{"formula": "Tb2CoGa8 (Ho2CoGa8 type, P4/mmm, 11 atoms per cell)", "source": "measured", "unit cell volume": "197 Å³, or 17.91 Å³ per atom"}
{"formula": "PrLuSe3 (Cmcm, 20 atoms per cell, 193 K, diffraction)", "source": "measured", "unit cell volume": "513.5 Å³, or 25.67 Å³ per atom"}
{"formula": "PrIr4B4 (NdCo4B4 type, P42/n, Z = 2, X-ray diffraction)", "source": "measured", "unit cell volume": "231.3 Å³, or 12.85 Å³ per atom"}
{"formula": "Fe4O5 (Fe4O5-I, CaFe3O5-type orthorhombic, Cmcm, 36 atoms per cell, single crystal, 293 K, single-crystal XRD)", "source": "measured", "unit cell volume": "356.5 Å³, or 9.90 Å³ per atom"}
{"formula": "LiAlO2 (P41212, 16 atoms per cell, diffraction)", "source": "measured", "unit cell volume": "168.3 Å³, or 10.52 Å³ per atom"}
{"formula": "As2O3 (P21/c, Z = 4, diffraction)", "source": "measured", "unit cell volume": "331.3 Å³, or 16.56 Å³ per atom"}
{"formula": "LaCu3Fe4O12 (cubic AA'3B4O12-type perovskite, Im-3, 40 atoms per cell)", "source": "measured", "unit cell volume": "410 Å³, or 10.25 Å³ per atom"}
{"formula": "SiO2 (Fd-3m, Z = 8, diffraction)", "source": "measured", "unit cell volume": "360.9 Å³, or 15.04 Å³ per atom"}
{"formula": "BaFe2Se3 (Pnma, Z = 4, 5 K, diffraction)", "source": "measured", "unit cell volume": "588.1 Å³, or 24.50 Å³ per atom"}
{"formula": "Ba10(VO4)6F2 (apatite, P63/m, 42 atoms per cell)", "source": "measured", "unit cell volume": "738.5 Å³, or 17.58 Å³ per atom"}
{"formula": "HfV2O7 (Pa-3, 40 atoms per cell, diffraction)", "source": "measured", "unit cell volume": "670.6 Å³, or 16.77 Å³ per atom"}
{"formula": "MgB4 (Pnma, Z = 4, diffraction)", "source": "measured", "unit cell volume": "180.8 Å³, or 9.04 Å³ per atom"}
{"formula": "GdSi2 (ThSi2 type, I41/amd, 12 atoms per cell, phase listed for 460 C)", "source": "measured", "unit cell volume": "228.8 Å³, or 19.07 Å³ per atom"}
{"formula": "NaNbO3 (cubic, Pm-3m, Z = 1, powder, HR-TEM)", "source": "measured", "unit cell volume": "59.78 Å³, or 11.96 Å³ per atom"}
{"formula": "LaCl3 (hexagonal, P63/m, 8 atoms per cell)", "source": "measured", "unit cell volume": "211.3 Å³, or 26.41 Å³ per atom"}
{"formula": "AgAlTe2 (chalcopyrite, I-42d, Z = 4)", "source": "measured", "unit cell volume": "468.9 Å³, or 29.31 Å³ per atom"}
{"formula": "TbCoC2 (Amm2, Z = 2)", "source": "measured", "unit cell volume": "97.63 Å³, or 12.20 Å³ per atom"}
{"formula": "CuTe2Cl (P21/c, Z = 4, diffraction)", "source": "measured", "unit cell volume": "438.2 Å³, or 27.39 Å³ per atom"}
{"formula": "GaPO4 (P3121, Z = 3, 293 K, diffraction)", "source": "measured", "unit cell volume": "229.3 Å³, or 12.74 Å³ per atom"}
{"formula": "Sr2IrO4 (I41/acd, Z = 8, diffraction)", "source": "measured", "unit cell volume": "777.8 Å³, or 13.89 Å³ per atom"}
{"formula": "Cs2PdCl6 (K2PtCl6 type, Fm-3m, Z = 4)", "source": "measured", "unit cell volume": "1049 Å³, or 29.13 Å³ per atom"}
{"formula": "H6C5N3Cl (P21/c, Z = 4, 293 K, diffraction)", "source": "measured", "unit cell volume": "616.5 Å³, or 10.27 Å³ per atom"}
{"formula": "Hg (R-3m, hexagonal axes, 3 atoms per cell, diffraction)", "source": "measured", "unit cell volume": "70.05 Å³, or 23.35 Å³ per atom"}
{"formula": "Ni3Pb2Se2 (R-3m, hexagonal axes, Z = 3, diffraction)", "source": "measured", "unit cell volume": "390.3 Å³, or 18.59 Å³ per atom"}